Computed values

Ba2Pd4BiSb3 (space group P-4m2) / r2SCAN+rVV10 / atomic volume: 24.6 A^3/atom
RbNaMgSb (space group P4/nmm) / DFT-r2SCAN / atomic volume: 41.4 A^3/atom
IBr3 (space group P-1) / rev-vdW-DF2 / atomic volume: 34.1 A^3/atom
Mg2GeO4 (space group Fd-3m) / DFT-r2SCAN / atomic volume: 10.0 A^3/atom; vs expt.: volume 10.01 Å³/atom (diffraction)
AuGe7V16O48 (space group P1) / DFT-HSE06 / atomic volume: 10.2 A^3/atom
Cu2Cd0.25Mg0.75SiSe4 (space group Pmn21), disordered solid solution / DFT-r2SCAN / atomic volume: 22.1 A^3/atom
monoclinic chromium(II) sulfide / rVV10 / atomic volume: 15.7 A^3/atom; vs expt.: CrS (P63/mmc): volume 14.81 Å³/atom (diffraction)
Hf2MnPt9 (space group P4/mmm), AFM, alternating (001) planes / DFT-PBEsol / atomic volume: 15.4 A^3/atom
BaSrCuO2F2 (space group Cmcm) / DFT-PBEsol / atomic volume: 15.3 A^3/atom
Rb2ZnGeSe4 (space group I-42m) / DFT-r2SCAN / atomic volume: 28.5 A^3/atom
La2Au3Al4Sb (space group P-4m2) / DFT-r2SCAN / atomic volume: 21.5 A^3/atom
Hf3Co4Zn (space group R-3m) / r2SCAN+rVV10 / atomic volume: 14.5 A^3/atom
TaAl5 (space group Cm) / r2SCAN+D3(BJ)+SOC / atomic volume: 15.8 A^3/atom
C10H12N2O10Zn2 (space group P21/c) / r2SCAN+rVV10 / atomic volume: 9.6 A^3/atom; vs expt.: volume 10.22 Å³/atom (293 K, diffraction)
LaPdMnGe2 (space group I-4m2), P = 5 GPa / BEEF-vdW / atomic volume: 18.9 A^3/atom
Sn4GeSbI (space group Fdd2) / r2SCANh / atomic volume: 32.8 A^3/atom
CaRe2N4 (space group Pnnm) / DFT-r2SCAN / atomic volume: 11.9 A^3/atom
TbBiNi2O6 (space group R3) / r2SCAN+U / atomic volume: 12.0 A^3/atom
YAgO2 (space group P63/mmc) / SevenNet-l3i5+D3(BJ) (machine-learned potential) / atomic volume: 16.7 A^3/atom
K3Nb3O6(BO3)2 (space group P-62m) / DFT-r2SCAN / atomic volume: 13.2 A^3/atom; vs expt.: volume 13.29 Å³/atom (diffraction)
K2TlUCl6 (space group C2/m) / r2SCAN+U / atomic volume: 34.9 A^3/atom
La2SiBr2 (space group P-3m1) / PET-OMAD-S+D3(BJ) (machine-learned potential) / atomic volume: 30.0 A^3/atom
HfPt6Al (space group P4/mmm) / DFT-r2SCAN / atomic volume: 15.4 A^3/atom
Co3Al2 (space group R-3m) / EAM (force field) / atomic volume: 14.0 A^3/atom